DFT results

cubic BaSnO3 [Pm-3m] / BLYP / volume: 15.1 Å³ per atom [lab value: volume = 13.87 Å³/atom (diffraction)]
Heusler GaMnRu₂ / vdW-DF3-opt2 / volume: 13.2 Å³ per atom
Co₄EuCeSi₄ [P4/mmm, tetragonal] / DFT (r2SCAN) / volume: 15.3 Å³ per atom
HgZn₂SeTe₂ [Cm, monoclinic] / MACE-MPA-0 (machine-learned potential) / volume: 29.8 Å³ per atom
ordered BaAu₃In₀.₅Ga₀.₅ [C2/m, monoclinic] / DFT (r2SCAN) / volume: 26.0 Å³ per atom
SrBiCoSbO6 [R3] / r²SCAN+U / volume: 14.0 Å³ per atom
CrB-type niobium monoboride / PET-OMAD-S (machine-learned potential) / volume: 11.2 Å³ per atom [lab value: volume = 11.39 Å³/atom (diffraction)]
diyttrium triselenide [P3̄m1, trigonal] / DFT (LDA) / volume: 24.9 Å³ per atom
InAl4SbAs4 [R3m], -0.5% biaxial strain in the (11-20) plane / DFT (PBEsol) / volume: 24.9 Å³ per atom
TiPd3Au [P-1] / DFT (r2SCAN) / volume: 15.4 Å³ per atom
UPd5Al2 [I4/mmm] / DFT (r2SCAN) / volume: 16.1 Å³ per atom
WPbBa₂O₆ [C2/m, monoclinic] / SevenNet-0 (machine-learned potential) / volume: 16.8 Å³ per atom
TcTlHBr₆ [P1, triclinic] / r²SCAN+rVV10 / volume: 29.7 Å³ per atom
ordered Sc₀.₅In₀.₅N [Pmmn, orthorhombic], uniaxial strain ∥ [001]: -1% / PET-OMAD-S (machine-learned potential) / volume: 11.8 Å³ per atom
Ge₃Sn₈C [P3m1, trigonal], biaxially strained by +1.5% in the (0001) plane / DFT (PBEsol) / volume: 29.1 Å³ per atom
LaRbTe₄ [P4/nbm, tetragonal] / r²SCAN+rVV10 / volume: 37.2 Å³ per atom
Pd₅Mg [Cmmm, orthorhombic], under 4.5 GPa pressure / DFT (r2SCAN) / volume: 14.7 Å³ per atom
Al₂Ga₃N₄P [R3m, rhombohedral], uniaxial strain ∥ [0001]: +2.4% / DFT (r2SCAN) / volume: 12.7 Å³ per atom
Bi₃RhSr₃ [C2/m, monoclinic] / r²SCAN+rVV10 / volume: 31.9 Å³ per atom
PtCoSe₄ [P1, triclinic] / r²SCAN+rVV10 / volume: 19.1 Å³ per atom
thulium manganite [P6₃cm, hexagonal] / r²SCAN+U / volume: 12.0 Å³ per atom
CaB2O4 [P63] / DFT (r2SCAN) / volume: 8.9 Å³ per atom [lab value: CaB2O4 (Pccn): volume = 10.35 Å³/atom (diffraction)]
SnPd₅Ca [P4/mmm, tetragonal] / DFT (r2SCAN) / volume: 18.0 Å³ per atom
SrB2HfO6 [R-3c] / DFT (r2SCAN) / volume: 12.2 Å³ per atom
TiCu₃CsSe₄ [P2₁/m, monoclinic] / HSEsol / volume: 24.2 Å³ per atom
Mn3N [P6322] / rMS-RPBEl (remark: not the ground state) / volume: 11.3 Å³ per atom
Pt₃PdSe₈ [R3̄, rhombohedral], biaxially strained by +1.6% in the (0001) plane / PET-OMat-S (machine-learned potential) / volume: 20.6 Å³ per atom
RuWTa₁₄ [Cmmm, orthorhombic] / DFT (r2SCAN) / volume: 17.5 Å³ per atom
ordered GaP₀.₅As₀.₅ [R3̄m, rhombohedral] / DFT (r2SCAN) / volume: 21.7 Å³ per atom
zirconium disulphide [P3̄m1, trigonal] / HSE06+D3 / volume: 21.4 Å³ per atom
Al₇Ag₂LaCa₂ [R3̄m, rhombohedral] / DFT (r2SCAN) / volume: 20.5 Å³ per atom
ordered Ga₀.₂Al₀.₈As₀.₂Sb₀.₈ [R3m, rhombohedral] / PET-OMAD-S (machine-learned potential) / volume: 27.9 Å³ per atom